First-principles data

According to DFT-r2SCAN, hexagonal MnNi6Zn intermetallic [#187] (uniaxial strain ∥ [1-100]: -3.6%, transverse dimensions constant) has a density of states within about 0.2 eV of the Fermi level of 0.653 states/eV per atom, a spin polarisation near the Fermi level of -47.37 %, a largest spin moment on one atom of 3.566 μB and a uniaxial stress, positive in tension of -11.77 GPa.
According to optB88-vdW, tetragonal yttrium iron iridium silicide (YFeIrSi2) [#119] ((001) plane strained biaxially by +2%, remaining dimensions unchanged) has a density of states within about 0.2 eV of the Fermi level of 0.429 states/eV per atom.
According to DFT-PBEsol, hexagonal LaZn3 intermetallic [#194] (keeping the LaAl3 lattice) has a density of states within about 0.2 eV of the Fermi level of 0.873 states/eV per atom.
At the DFT-r2SCAN level, hexagonal RbAu5 intermetallic [#191] shows a density of states within about 0.2 eV of the Fermi level of 0.214 states/eV per atom, a Drude plasma energy (mean over directions) of 5.130 eV, a Drude plasma energy (in the basal plane) of 4.558 eV, a Drude plasma energy (along c) of 6.115 eV, a resistivity times mean free path, ρλ (mean over directions) of 19.20 10⁻¹⁶ Ω m² and a resistivity times mean free path, ρλ (in the basal plane) of 23.03 10⁻¹⁶ Ω m².
According to WC, TiNiSi4 [R-3m] (+1.5% uniaxial strain along [11-20]) has a density of states within about 0.2 eV of the Fermi level of 0.360 states/eV per atom.
At the DFT-r2SCAN level, orthorhombic YNiCu intermetallic [#51] (+2% (100) biaxial strain) shows a density of states within about 0.2 eV of the Fermi level of 0.599 states/eV per atom, an energy relative to the unstrained cell of 3.707 meV/atom and a mean in-plane stress, positive in tension of 1.673 GPa.
Measurements on unstrained FeGe2 (tetragonal Al2Cu type, I4/mcm) find an ordered moment of 1.2 μB (for Fe). According to DFT-r2SCAN, CuAl2-type FeGe2 (+0.8% (110) biaxial strain) has a density of states within about 0.2 eV of the Fermi level of 0.386 states/eV per atom, a spin polarisation near the Fermi level of -8.35 %, a largest spin moment on one atom of 2.090 μB, an energy relative to the unstrained cell of 1.180 meV/atom and a mean in-plane stress, positive in tension of 1.808 GPa.
At the DFT-PBEsol level, tetragonal AuAg2Zn intermetallic [#119] (keeping the AuCu2Zn lattice) shows a density of states within about 0.2 eV of the Fermi level of 0.257 states/eV per atom, a mean Fermi velocity of 12.45 10⁵ m/s, a Drude plasma energy (mean over directions) of 9.180 eV, a Drude plasma energy (in the basal plane) of 8.797 eV, a Drude plasma energy (along c) of 9.901 eV and a resistivity times mean free path, ρλ (mean over directions) of 7.695 10⁻¹⁶ Ω m².
According to DFT-PBEsol, cubic WNi3 intermetallic [#223] has a density of states within about 0.2 eV of the Fermi level of 0.239 states/eV per atom, a shear modulus (Hill average) of 55.75 GPa, a Young's modulus (Hill average) of 156.5 GPa, an energy relative to the I4/mmm structure of 29.31 meV/atom and a Poisson's ratio (Hill average) of 0.404.
At the DFT-PBEsol level, rhombohedral Sc2PC [#166] (keeping the Sc2PO lattice) shows a density of states within about 0.2 eV of the Fermi level of 0.513 states/eV per atom, a mean Fermi velocity of 5.070 10⁵ m/s, a Drude plasma energy (mean over directions) of 5.302 eV, a Drude plasma energy (in the basal plane) of 5.520 eV, a Drude plasma energy (along c) of 4.838 eV and a resistivity times mean free path, ρλ (mean over directions) of 10.02 10⁻¹⁶ Ω m².
According to SCAN+rVV10, fluorite-type CoSi2 [Fm-3m] (+1% biaxial strain in the (110) plane) has a density of states within about 0.2 eV of the Fermi level of 0.326 states/eV per atom, a mean Fermi velocity of 7.780 10⁵ m/s, an energy relative to the unstrained cell of 2.333 meV/atom and a mean in-plane stress, positive in tension of 2.763 GPa.
At the SOGGA level, the (100) surface of tetragonal barium gold aluminum germanide (BaAuAl2Ge) [#107] (t_film = 11.1 Å) shows a density of states within about 0.2 eV of the Fermi level of 0.418 states/eV per atom.
According to DFT-PBEsol, cubic Ni2CuAl intermetallic [#225] has a density of states within about 0.2 eV of the Fermi level of 0.573 states/eV per atom, a mean Fermi velocity of 4.771 10⁵ m/s, a Drude plasma energy (mean over directions) of 6.264 eV, a resistivity times mean free path, ρλ (mean over directions) of 7.119 10⁻¹⁶ Ω m² and an energy relative to the P4/mmm structure of 34.96 meV/atom.
According to DFT-PBEsol, Heusler TiRu2Ga [Fm-3m] has a density of states within about 0.2 eV of the Fermi level of 0.875 states/eV per atom, a mean Fermi velocity of 3.369 10⁵ m/s, a shear modulus (Hill average) of 98.06 GPa, a Young's modulus (Hill average) of 258.4 GPa, an elastic constant C11 of 341.6 GPa and an elastic constant C12 of 182.7 GPa.
At the rMS-RPBEl level, tetragonal scandium indium bismuth oxide (ScInBiO2) [#107] (+1.2% (001) biaxial strain) shows a density of states within about 0.2 eV of the Fermi level of 0.226 states/eV per atom, an energy relative to the unstrained cell of 2.405 meV/atom and a mean in-plane stress, positive in tension of 1.994 GPa.
According to DFT-HSE06, the (001) surface of monoclinic Ca5Pt2 intermetallic [#15] (t_film = 11.2 Å) has a density of states within about 0.2 eV of the Fermi level of 0.411 states/eV per atom.